As measured, Sn (I41/amd) has a volume of 27.05 Å³/atom (diffraction), a density of 7.3 g/cm³ (A5, 298 K), a bulk modulus of 52 GPa (commercial purity) and a heat capacity of 26.8 J/(mol K) (white tin, 293 K). We ran r²SCAN on beta-Sn in I4₁/amd and found that its average atomic volume at 300 K is 28.13 Å³/atom, its density at 300 K is 7.01 g/cm3, its bulk modulus K_0 in the static approximation is 54 GPa, its modulus of hydrostatic compression at a temperature of 0 K is 53 GPa, its modulus of hydrostatic compression at a temperature of 300 K is 50 GPa and its heat capacity at constant pressure (T = 300 K) is 26.0 J/(mol K).
Experimentally, NdAg2In (Fm-3m) has a volume of 21.84 Å³/atom (diffraction). We ran r²SCAN on NdAg2In in Fm-3m and found that its average atomic volume at 300 K is 22.61 Å³/atom, its density at 300 K is 8.72 g/cm3, its bulk modulus K_0 in the static approximation is 78 GPa, its modulus of hydrostatic compression at a temperature of 0 K is 77 GPa, its modulus of hydrostatic compression at a temperature of 300 K is 73 GPa and its heat capacity at constant pressure (T = 300 K) is 102.8 J/(mol K).
When MgGeO3 (R-3) is measured, the volume is 9.67 Å³/atom (diffraction), the density is 4.97 g/cm³ (ilmenite) and the bulk modulus is 180 GPa (single crystal, high-pressure single-crystal X-ray diffraction). When ilmenite-type MgGeO₃ in R-3 is calculated with r²SCAN, the average atomic volume at 300 K is 9.82 Å³/atom, the density at 300 K is 4.90 g/cm3, the bulk modulus K_0 in the static approximation is 186 GPa, the modulus of hydrostatic compression at a temperature of 0 K is 180 GPa, the modulus of hydrostatic compression at a temperature of 300 K is 177 GPa and the heat capacity at constant pressure (T = 300 K) is 89.0 J/(mol K).
We ran r²SCAN on ordered W₀.₅Mo₀.₅ in Fd-3m and found that its average atomic volume at 300 K is 15.85 Å³/atom, its density at 300 K is 14.65 g/cm3, its bulk modulus K_0 in the static approximation is 296 GPa, its modulus of hydrostatic compression at a temperature of 0 K is 294 GPa, its modulus of hydrostatic compression at a temperature of 300 K is 291 GPa and its heat capacity at constant pressure (T = 300 K) is 23.8 J/(mol K).
Measurements on CuNb2O6 (Pbcn) find a volume of 11.26 Å³/atom (diffraction). Measurements on CuNb2O6 (phase not stated) find a density of 5.6 g/cm³. We ran r²SCAN on orthorhombic CuNb₂O₆ and found that its average atomic volume at 300 K is 11.40 Å³/atom, its density at 300 K is 5.59 g/cm3, its bulk modulus K_0 in the static approximation is 132 GPa, its modulus of hydrostatic compression at a temperature of 0 K is 126 GPa, its modulus of hydrostatic compression at a temperature of 300 K is 120 GPa and its heat capacity at constant pressure (T = 300 K) is 171.0 J/(mol K).
When Ti2N (I41/amd) is measured, the volume is 12.58 Å³/atom (diffraction). When Ti2N (P42/mnm) is measured, the density is 4.913 g/cm³ (X-ray density). When δ′-Ti₂N is calculated with r²SCAN, the average atomic volume at 300 K is 12.68 Å³/atom, the density at 300 K is 4.79 g/cm3, the bulk modulus K_0 in the static approximation is 190 GPa, the modulus of hydrostatic compression at a temperature of 0 K is 186 GPa, the modulus of hydrostatic compression at a temperature of 300 K is 184 GPa and the heat capacity at constant pressure (T = 300 K) is 58.8 J/(mol K).
We ran r²SCAN on Cr₅Ge₃ in I4/mcm and found that its average atomic volume at 300 K is 14.98 Å³/atom, its density at 300 K is 6.62 g/cm3, its bulk modulus K_0 in the static approximation is 81 GPa, its modulus of hydrostatic compression at a temperature of 0 K is 80 GPa, its modulus of hydrostatic compression at a temperature of 300 K is 77 GPa and its heat capacity at constant pressure (T = 300 K) is 196.8 J/(mol K).
Experimentally, InBO3 (R-3c) has a volume of 10.36 Å³/atom (296 K, diffraction) and a bulk modulus of 158 GPa (synchrotron powder XRD in a diamond anvil cell at room temperature). We ran r²SCAN on calcite-type InBO₃ and found that its average atomic volume at 300 K is 10.59 Å³/atom, its density at 300 K is 5.44 g/cm3, its bulk modulus K_0 in the static approximation is 167 GPa, its modulus of hydrostatic compression at a temperature of 0 K is 162 GPa, its modulus of hydrostatic compression at a temperature of 300 K is 161 GPa and its heat capacity at constant pressure (T = 300 K) is 80.0 J/(mol K).
We ran r²SCAN+rVV10 on MgAl₂Se₄ in R-3m and found that its average atomic volume at 300 K is 24.19 Å³/atom, its density at 300 K is 3.87 g/cm3, its bulk modulus K_0 in the static approximation is 34 GPa, its modulus of hydrostatic compression at a temperature of 0 K is 32 GPa, its modulus of hydrostatic compression at a temperature of 300 K is 30 GPa and its heat capacity at constant pressure (T = 300 K) is 159.6 J/(mol K).
When La2MoO6 (I-42m) is measured, the volume is 14.85 Å³/atom (diffraction). When La2MoO6 in I41/acd is calculated with r²SCAN, the average atomic volume at 300 K is 15.18 Å³/atom, the density at 300 K is 5.71 g/cm3, the bulk modulus K_0 in the static approximation is 103 GPa, the modulus of hydrostatic compression at a temperature of 0 K is 101 GPa, the modulus of hydrostatic compression at a temperature of 300 K is 98 GPa and the heat capacity at constant pressure (T = 300 K) is 180.0 J/(mol K).
In experiments on MgAl2O4 (Pnma), the bulk modulus is 213 GPa (calcium ferrite type, pressure derivative fixed to 4). In experiments on MgAl2O4 (Fd-3m), the volume is 9.87 Å³/atom (diffraction) and the heat capacity is 28 cal/(mol K) (288 to 319 K). In experiments on MgAl2O4 (spinel, Fd-3m), the density is 3.55 g/cm³. When calcium ferrite-type MgAl₂O₄ in Pnma is calculated with r²SCAN, the average atomic volume at 300 K is 8.68 Å³/atom, the density at 300 K is 3.89 g/cm3, the bulk modulus K_0 in the static approximation is 215 GPa, the modulus of hydrostatic compression at a temperature of 0 K is 208 GPa, the modulus of hydrostatic compression at a temperature of 300 K is 205 GPa and the heat capacity at constant pressure (T = 300 K) is 120.4 J/(mol K).
In experiments on YOF (R-3m), the volume is 13.10 Å³/atom (diffraction). In experiments on YOF (phase not stated), the density is 5.18 g/cm³. When YOF in P21/c is calculated with r²SCAN, the average atomic volume at 300 K is 14.32 Å³/atom, the density at 300 K is 4.79 g/cm3, the bulk modulus K_0 in the static approximation is 129 GPa, the modulus of hydrostatic compression at a temperature of 0 K is 126 GPa, the modulus of hydrostatic compression at a temperature of 300 K is 125 GPa and the heat capacity at constant pressure (T = 300 K) is 62.4 J/(mol K).
When Sr₃ScRhO₆ in R-3c is calculated with r²SCAN, the average atomic volume at 300 K is 13.76 Å³/atom, the density at 300 K is 5.56 g/cm3, the bulk modulus K_0 in the static approximation is 124 GPa, the modulus of hydrostatic compression at a temperature of 0 K is 120 GPa, the modulus of hydrostatic compression at a temperature of 300 K is 117 GPa and the heat capacity at constant pressure (T = 300 K) is 228 J/(mol K).
As measured, MgV2O4 (Fd-3m) has a volume of 10.66 Å³/atom (diffraction). As measured, MgV2O4 (spinel, Fd-3m) has a density of 4.246 g/cm³ (X-ray density). When MgV2O4 in I41/a is calculated with r²SCAN+U, the average atomic volume at 300 K is 10.80 Å³/atom, the density at 300 K is 4.18 g/cm3, the bulk modulus K_0 in the static approximation is 176 GPa, the modulus of hydrostatic compression at a temperature of 0 K is 172 GPa, the modulus of hydrostatic compression at a temperature of 300 K is 171 GPa and the heat capacity at constant pressure (T = 300 K) is 128.8 J/(mol K).
When Ag₂MgSnS₄ in I-4 is calculated with r²SCAN, the average atomic volume at 300 K is 24.08 Å³/atom, the density at 300 K is 4.20 g/cm3, the bulk modulus K_0 in the static approximation is 57 GPa, the modulus of hydrostatic compression at a temperature of 0 K is 56 GPa, the modulus of hydrostatic compression at a temperature of 300 K is 55 GPa and the heat capacity at constant pressure (T = 300 K) is 183.2 J/(mol K).
Experiment gives InSb (F-43m) a volume of 33.98 Å³/atom (diffraction), a density of 5.775 g/cm³ (298 K) and a heat capacity of 49.5 J/(mol K) (298.15 K). Experiment gives InSb (zincblende, F-43m) a bulk modulus of 48 GPa (low-temperature limit). When wurtzite InSb in P63mc is calculated with r²SCAN+rVV10, the average atomic volume at 300 K is 34.84 Å³/atom, the density at 300 K is 5.64 g/cm3, the bulk modulus K_0 in the static approximation is 46 GPa, the modulus of hydrostatic compression at a temperature of 0 K is 45 GPa, the modulus of hydrostatic compression at a temperature of 300 K is 45 GPa and the heat capacity at constant pressure (T = 300 K) is 48.4 J/(mol K).
When BaPtSi in P2₁3 is calculated with r²SCAN, the average atomic volume at 300 K is 25.04 Å³/atom, the density at 300 K is 7.97 g/cm3, the bulk modulus K_0 in the static approximation is 81 GPa, the modulus of hydrostatic compression at a temperature of 0 K is 80 GPa, the modulus of hydrostatic compression at a temperature of 300 K is 78 GPa and the heat capacity at constant pressure (T = 300 K) is 71.1 J/(mol K).
Measurements on NbC (Fm-3m) find a volume of 11.16 Å³/atom (diffraction), a density of 7.85 g/cm³ (face-centred cubic), a bulk modulus of 311 GPa (NaCl type) and a heat capacity of 36.23 J/(mol K) (single crystal, 298 K). We ran r²SCAN on rock-salt NbC in Fm-3m and found that its average atomic volume at 300 K is 11.36 Å³/atom, its density at 300 K is 7.67 g/cm3, its bulk modulus K_0 in the static approximation is 311 GPa, its modulus of hydrostatic compression at a temperature of 0 K is 305 GPa, its modulus of hydrostatic compression at a temperature of 300 K is 301 GPa and its heat capacity at constant pressure (T = 300 K) is 38.4 J/(mol K).
We ran r²SCAN on Mg3ZnO4 in Cm and found that its average atomic volume at 300 K is 11.92 Å³/atom, its density at 300 K is 3.52 g/cm3, its bulk modulus K_0 in the static approximation is 128 GPa, its modulus of hydrostatic compression at a temperature of 0 K is 124 GPa, its modulus of hydrostatic compression at a temperature of 300 K is 123 GPa and its heat capacity at constant pressure (T = 300 K) is 149.6 J/(mol K).
In the lab, Pd3S (Ama2) shows a density of 9.57 g/cm³ (single crystal, calculated from measured cell, X-ray). We ran r²SCAN on Pd₃S in Cmcm and found that its average atomic volume at 300 K is 15.95 Å³/atom, its density at 300 K is 9.14 g/cm3, its bulk modulus K_0 in the static approximation is 105 GPa, its modulus of hydrostatic compression at a temperature of 0 K is 103 GPa, its modulus of hydrostatic compression at a temperature of 300 K is 99 GPa and its heat capacity at constant pressure (T = 300 K) is 95.6 J/(mol K).
As measured, Gd2O3 (C2/m) has a density of 8.298 g/cm³ (monoclinic), a bulk modulus of 114 GPa (powder, sonic resonance) and a heat capacity of 106.7 J/(mol K) (monoclinic, 298 K). As measured, Gd2O3 (Ia-3) has a volume of 15.70 Å³/atom (diffraction). When B-Gd₂O₃ is calculated with r²SCAN, the average atomic volume at 300 K is 14.61 Å³/atom, the density at 300 K is 8.24 g/cm3, the bulk modulus K_0 in the static approximation is 143 GPa, the modulus of hydrostatic compression at a temperature of 0 K is 140 GPa, the modulus of hydrostatic compression at a temperature of 300 K is 138 GPa and the heat capacity at constant pressure (T = 300 K) is 106.0 J/(mol K).
In experiments on TaON (P21/c), the volume is 10.76 Å³/atom (diffraction). When β-TaON is calculated with r²SCAN, the average atomic volume at 300 K is 10.75 Å³/atom, the density at 300 K is 10.87 g/cm3, the bulk modulus K_0 in the static approximation is 291 GPa, the modulus of hydrostatic compression at a temperature of 0 K is 284 GPa, the modulus of hydrostatic compression at a temperature of 300 K is 282 GPa and the heat capacity at constant pressure (T = 300 K) is 53.4 J/(mol K).
We ran r²SCAN on Zn4SeS3 in P-43m and found that its average atomic volume at 300 K is 20.52 Å³/atom, its density at 300 K is 4.42 g/cm3, its bulk modulus K_0 in the static approximation is 75 GPa, its modulus of hydrostatic compression at a temperature of 0 K is 74 GPa, its modulus of hydrostatic compression at a temperature of 300 K is 73 GPa and its heat capacity at constant pressure (T = 300 K) is 184.0 J/(mol K).
Experiment gives ZnS (F-43m) a volume of 19.84 Å³/atom (diffraction), a density of 4.088 g/cm³ (sphalerite, at STP), a bulk modulus of 77.1 GPa (sphalerite, 298 K, adiabatic, from single-crystal constants) and a heat capacity of 11 cal/(mol K) (sphalerite, 298 K). We ran r²SCAN on sphalerite (ZnS) and found that its average atomic volume at 300 K is 19.74 Å³/atom, its density at 300 K is 4.10 g/cm3, its bulk modulus K_0 in the static approximation is 79 GPa, its modulus of hydrostatic compression at a temperature of 0 K is 77 GPa, its modulus of hydrostatic compression at a temperature of 300 K is 76 GPa and its heat capacity at constant pressure (T = 300 K) is 45.2 J/(mol K).